Simulation summary

SrPd2P2 (I4/mmm) was studied in DFT-PBEsol (remark: without LO-TO splitting), where its highest phonon wavenumber at q = 0 (without LO–TO splitting) equals 371 cm-1.

Zn(OH)2 (zinc hydroxide) (Cmc21) was studied in r2SCAN+D4, where its magnetization M equals 0.00 Bohr magnetons per atom.

A (110) film of PdNi3 (about 8 Å thick ({111} on the underlying cubic axes), with In for the outermost Pd) was studied in DFT-PBEsol, where its average DOS within approximately ±0.2 eV of the Fermi level equals 1.501 states/eV per atom, its spin polarization near the Fermi level equals -65.53 % and its largest atomic spin magnetic moment equals 0.624 μ_B.

ZnGaSiAs3 (Cm) was studied in r2SCAN+rVV10, averaged at 300 K, where its avg. mh* equals 0.27 m_0.

VTcI6 (Cc) was studied in r2SCAN+rVV10, where its maximum altermagnetic spin splitting equals 0.29 eV, its avg. altermagnetic splitting ΔE_avg equals 0.077 eV and its energy of the lowest non-altermagnetic order relative to the lowest altermagnetic order equals 1.3 meV per magnetic atom.

Within DFT-r2SCAN, BaHg2Sn2 (P42/mnm) is found to have a magnetization M of 0.00 Bohr magnetons per atom.

CsBe2F5 (P321) was studied in DFT-HSE06, where its calculated minimum direct band gap equals 9.13 eV, its volumetric mass density equals 3.03 g/cm^3 and its energy relative to competing phases equals -15 meV atom⁻¹.

Within DFT-PBEsol, Mg8Pb3Si (Pm-3m) is found to have a volumetric mass density of 4.667 g/cm^3, an average nearest-neighbor distance of 2.845 Å, a lattice constant a of 6.697 Å, an average nearest-neighbor distance around Pb (CN = 8) of 2.928 Å and an average nearest-neighbor distance around Si (CN = 8) of 2.817 Å.

Within PBE+U, VO2 (Pca21) is found to have a mean atomic volume of 10.1 Å^3/atom. As measured, VO2 (P21/c) has a volume of 9.84 Å³/atom (diffraction).

RbK3Cl5 (C2/m) was studied in r2SCAN+rVV10, where its calculated band gap Eg equals 3.12 eV.

KScF4 (potassium tetrafluoroscandate) (Amm2) was studied in DFT-r2SCAN, where its volumetric mass density equals 2.56 g/cm^3.

Within PBEsol+DMFT at 600 K with a fixed double counting, FeBe3 (R-3m) (double counting: fixed, kelvin: 600) is found to have a percentage of magnetic-ion-derived states at the poorer edge of the DMFT gap Eg, reported as 0 if Eg is zero or set by a wide band of 0.0 %.